Cerium's electron affinity is 58 kJ/mol. The electron affinity of the praseodymium atom is 11 kJ/mol. What is the electron affinity of neodymium? It is 9.4 kJ/mol. The electron affinity of europium is 11 kJ/mol. Gadolinium's electron affinity is 20 kJ/mol. Terbium's electron affinity is 13 kJ/mol.